Computed values

Crystal; Symmetry; Method; Result; measured
Co₃MnLa₂; R-3m, no. 166; DFT (PBE); "density 8.43 g/cm³; energy above competing phases 77 meV/atom; cohesive energy 4.57 eV/atom; states at Fermi level 1.05 per eV per atom"; -
Au₄KRb; Cmcm, no. 63; r2SCAN+rVV10; magnetic moment 0.00 μB per atom; -
fcc Al; -; PET-OMAD-S (machine-learned potential); volume 16.2 Å³ per atom; volume = 16.41 Å³/atom (diffraction)
CuRhWTi; P4mm, no. 99; DFT (PBEsol); "resistivity times mean free path, ρλ (in the basal plane) 10.59 10⁻¹⁶ Ω m²; resistivity times mean free path, ρλ (along c) 18.53 10⁻¹⁶ Ω m²"; -
ZnCdS₂; P3m1, no. 156; PET-OMAD-S (machine-learned potential); "shear modulus (Hill average) 23.29 GPa; Young's modulus (Hill average) 62.50 GPa; elastic constant C11 94.73 GPa; elastic constant C12 50.75 GPa; elastic constant C13 45.53 GPa; elastic constant C33 122.7 GPa"; -
AsS₂; Pm, no. 6; r2SCAN+rVV10; formation energy 0.05 eV per atom; -
RuZr₂B; P6₃/mmc, no. 194; AM05; density of states within about 0.2 eV of the Fermi level 0.850 states/eV per atom; -
Ag₂CO₃; P1, no. 1; PBE+D3; calculated band gap 0.47 eV; Ag2CO3 (monoclinic, P21/m): band gap = 2.5 eV